formula, symmetry, case, functional, remark, result, expt.
orthorhombic Sc2ZnIn5, #38, -, r²SCAN, -, mean Bader charge (Sc) 1.38 e; mean Bader charge (Zn) -0.38 e; mean Bader charge (In) -0.48 e, -
monoclinic InAlSe2, #15, -, HSE06 + spin-orbit coupling, -, undoped carriers of each sign (300 K) 1.4e+14 per cm³; undoped carriers of each sign (600 K) 9.6e+16 per cm³; undoped carriers of each sign (900 K) 1.1e+18 per cm³, -
rhombohedral BiAlF6, #148, P = 16 GPa, r²SCAN, without LO-TO splitting, highest zone-center phonon frequency 659 cm⁻¹, -
Mg3BN3, P63/mmc, "interstitial Mg, in the growth that favours it most", r2SCAN with HSE06 band edges, further charges may be stable, formation energy with Fermi level at valence band top (charge +2) -1.61 eV, -
cubic perovskite SrNbO3, -, "(110) surface, terminated by 2 O, with SrNbO beneath", r²SCAN, -, work function 4.29 eV, -
monoclinic K5PaTe5, #12, -, r2SCAN+rVV10, -, volume 42.2 Å³ per atom, -
HfSi2, C2/c, "Co substituting for Si (next to 4 Hf and 4 Si), 1 in 20", r²SCAN, -, lattice constant a 3.664 Å; lattice constant b 14.44 Å; lattice constant c 3.641 Å; mean distance from the doped site to its 8 nearest neighbours 2.629 Å; change in volume per atom -0.850 %, -
orthorhombic Gd3LuV4O16, #21, -, r²SCAN, -, field gradient Vzz (Lu) 11.1 ×10²¹ V/m²; field gradient's asymmetry (Lu) 0.20; quadrupole coupling size (Lu) 941 MHz; highest NQR line (Lu) 201 MHz, -
orthorhombic Fe5Co3, #65, -, r²SCAN, -, shear modulus 122 GPa; Young's modulus 304 GPa; Poisson ratio 0.25; density 8.30 g/cm³; hydrostatic bulk modulus 203 GPa; universal anisotropy index 0.37, -
tetragonal NdGdCu2O2S2, #99, -, r²SCAN, 4f levels left out, energy above hull 14 meV/atom; density 6.86 g/cm³; net moment without the 4f moments of Nd 0.00 μB per formula unit, -
monoclinic LaPtGe3, #10, -, r²SCAN, -, states at Fermi level with spin-orbit coupling 0.30 per eV per atom, -
cubic titanium dihydride, -, -, r²SCAN, -, volume 7.1 Å³ per atom, volume = 7.25 Å³/atom (diffraction)
orthorhombic RbAgCu2Br4, #23, -, r2SCAN+rVV10, -, nearest neighbours (Cu–Br) 2.27 Å; nearest neighbours (Ag–Br) 2.71 Å; nearest neighbours (Rb–Br) 3.43 Å, -
triclinic C13H24ClNO, #2, -, r2SCAN+rVV10 shifted to the HSE06 gap, -, refractive index at 589 nm (at 33° from b) 1.58; refractive index at 589 nm (at 36° from a) 1.71; refractive index at 589 nm (at 23° from c) 1.73, -
orthorhombic Hf2Ir2Al, #71, -, r²SCAN, -, resistivity times mean free path along worst axis 24.2 ×10⁻¹⁶ Ω m², -
AgSe3, I4/mmm, -, r²SCAN, -, plasma frequency 6.03 eV; rms Fermi velocity 11.9 ×10⁵ m/s; resistivity times mean free path 18.0 ×10⁻¹⁶ Ω m²; lowest plasma frequency 2.64 eV; highest plasma frequency 7.14 eV; resistivity times mean free path along best axis 13.5 ×10⁻¹⁶ Ω m², -
monoclinic YSb2, #12, -, r2SCAN+rVV10, -, mean Bader charge (Y) 1.68 e; mean Bader charge (Sb) -0.84 e, -
amorphous As27Te73, -, -, r2SCAN+rVV10, a learned potential made the glass, density 5.462 g/cm³; Young's modulus 17.881 GPa; mean coordination 2.380; mean bond length 2.715 Å; formation energy 0.120 eV/atom, -
BaMgTe2O7, Ama2, "C on O's site, site 4b at 0.25 0.49 0.96, in the growth that favours it most", r2SCAN with HSE06 band edges, further charges may be stable, formation energy with Fermi level in mid gap 5.54 eV, -
La2Ir2AsPO2, P4mm, -, r²SCAN, -, mean Bader basin volume (La) 19.2 Å³; mean Bader basin volume (Ir) 19.5 Å³; mean Bader basin volume (As) 20.6 Å³; mean Bader basin volume (P) 18.0 Å³; mean Bader basin volume (O) 13.2 Å³, -
trigonal HgBiAs, #156, "(11-20) surface, slab thickness = 6.1 Å", r2SCAN+SOC, -, surface ionization energy 4.55 eV, -
InGa5P5Sb, P3m1, -, r²SCAN, -, lowest optical phonon at the zone centre (negative if imaginary) 36.72 cm⁻¹, -
tetragonal Sr3Mn2O5Cl2, #139, -, HSE, -, calculated gap of one spin 4.84 eV, -
Th3Sb4(110) with a Si(110) overlayer, -, -, r2SCAN+rVV10 with HSE06 band edges, -, valence offset (film less substrate) -0.254 eV; conduction offset (film less substrate) 0.727 eV, -